Carbon's electron affinity is 122 kJ/mol.

The electron affinity of gadolinium is 20 kJ/mol.

The electron affinity of cadmium is not positive, as its atom forms no stable anion.

In the gas phase, cesium has an electron affinity of 46 kJ/mol as a free atom.